WSiO₄ (space group #12) by hybrid DFT (HSE06) => net magnetic moment μ 0.00 μB per atom
Tl2ReTc3O16 (space group I-4) by r2SCAN+rVV10 => net magnetic moment μ 0.00 μB per atom
B20 MnSi, +1.5% strain applied along the [001] axis by DFT (PBEsol) => net magnetic moment μ 0.46 μB per atom; vs measured: unstrained MnSi (cubic B20, P213): saturation moment per atom = 0.2 μB (single crystal, SQUID magnetometry)
Cu₂VO₅ (space group #14) by r2SCAN+U => net magnetic moment μ 0.00 μB per atom
Ba₂LaRuO₆ (space group #148), +3% strain applied along the [0001] axis by DFT (r2SCAN) => net magnetic moment μ 0.30 μB per atom
TaMnSe₅ (space group #11), spin-polarized, FM by BEEF-vdW => net magnetic moment μ 0.52 μB per atom
(110) FeW₃ surface (space group #225), film thickness 6.5 Å by rVV10 => net magnetic moment μ 0.34 μB per atom
Cr₃Pt₃Au₂ (space group #65) by PBEsol+SOC (remark: not the ground state) => net magnetic moment μ 1.35 μB per atom
Mg2In2Te5 (space group P-3m1) by r2SCAN+rVV10 => net magnetic moment μ 0.00 μB per atom
TiFe5 (space group F-43m), at 5 GPa by OFR2 => net magnetic moment μ 1.67 μB per atom
V₄Tc₃Ni (space group #229) by DFT (r2SCAN) => net magnetic moment μ 0.28 μB per atom
Y₂Cu (space group #139) by DFT (r2SCAN) => net magnetic moment μ 0.00 μB per atom